{"formula": "V2O5", "sg": "Cc, #9", "case": "Li interstitial (Li_{i})", "xc": "DFT-HSE06", "remark": "further charges may be stable", "ε(+/0) − Ev [eV]": 2.34, "Ec − ε(+/0) [eV]": 0.63}
{"formula": "C13H16Ru", "sg": "P-1, #2", "xc": "r²SCAN+rVV10", "G [GPa]": 6.7, "tensile modulus [GPa]": 17.2, "Poisson's ratio (μ)": 0.28, "mass per unit volume [g/cm^3]": 1.84, "bulk modulus B [GPa]": 13.0, "A^U": 1.3}
{"formula": "CsCl-type HfPd", "xc": "DFT-r2SCAN", "E_form [eV atom⁻¹]": -0.60, "measured": "HfPd (Cmcm): formation enthalpy = -0.6986 eV/atom (high-temperature mixing calorimetry at 1400 K)"}
{"formula": "TlAgThCl6", "sg": "P-31c, #163", "xc": "r²SCAN+rVV10", "EFG Vzz (Tl) [×10²¹ V/m²]": -1.03, "EFG asymmetry parameter η at the Tl site": 0.00, "EFG Vzz (Ag) [×10²¹ V/m²]": 0.00, "EFG Vzz (Th) [×10²¹ V/m²]": -5.05, "EFG asymmetry parameter η at the Th site": 0.00, "absolute value of eQV_zz/h at the thorium nucleus [MHz]": 380}